[r2SCAN+rVV10] Mg2NiPdSb2 [P-4m2]: volume = 19.3 Å³/atom
[r2SCAN meta-GGA] hcp Mg: phonon-limited resistivity at 300 K = 4.1 μΩ cm; vs experiment: resistivity = 4.35 μΩ cm (293 K, electrical conductivity)
[PBEsol with the coupling to phonons] tetragonal GaTa₅Hf₂ [No. 123]: Sommerfeld coefficient γ = 42.66 mJ/(mol K²)
[vdW-DF2] tetragonal CdTl₂Cl₄ [No. 139]: elastic constant C33 = 41.76 GPa, elastic constant C44 = 2.29 GPa, Poisson's ratio (Hill average) = 0.384
[Boltzmann equation in PET-MAD, on a structure that the potential relaxed and DFT didn't] Ba2CdAs2 [Ibam], temperature: 300: share of the lattice thermal conductivity that is tunnelling between modes at 300 K by the Boltzmann equation in a learned potential = 18 %, share of the heat-carrying phonons' scattering that is by four-phonon collisions at 300 K by the Boltzmann equation in a learned potential = 9 %, free path beyond which half of the heat is carried at 300 K by the Boltzmann equation in a learned potential = 10.4 nm
[r2SCAN meta-GGA] hexagonal Cu₃Ti₂Hf₂ [No. 191]: largest atomic moment = 0.46 μB, magnetisation = 0.00 T, size of the spin polarisation at Fermi level = 0.0 %, lead of parallel spins over the best other order = -23 meV per magnetic atom
[MACE-MPA-0 (machine-learned potential)] TiWRuAg [P4mm] (remark: doubtful: it relaxed to a cell whose proportions differ from the given one's by over 8%; without LO-TO splitting): highest zone-center phonon frequency = 207 cm-1
[r2SCAN+rVV10] 1T-SnSSe, nanosheet, 1 ML: cleavage energy = 0.27 J/m2
[r2SCAN+rVV10] monoclinic InTl₃Br₆ [No. 14]: net magnetic moment = 0.00 μB/atom
[r2SCAN meta-GGA] rhombohedral Co₃Y [No. 166]: density = 7.51 g/cm³, cohesive energy = 4.66 eV/atom, states at Fermi level = 0.88 per eV per atom
[DFT-LDA] half-Heusler NiTiSi, +1.2% [001] uniaxial strain: volume = 13.7 Å³/atom; vs experiment: unstrained NiTiSi (Pnma): volume = 13.19 Å³/atom (diffraction)
[r2SCAN meta-GGA] monoclinic Sb₂AsO₈P [No. 11]: hole mass in the heaviest direction = 5.56 mₑ, holes' distance to the next band at their edge = 0.02 eV, electrons' least distance to the next band, among the states near their edge = 0.00 eV, holes' least distance to the next band, among the states near their edge = 0.00 eV, distance from the electrons' edge to the other spin's = 0.00 eV, distance from the holes' edge to the other spin's = 0.00 eV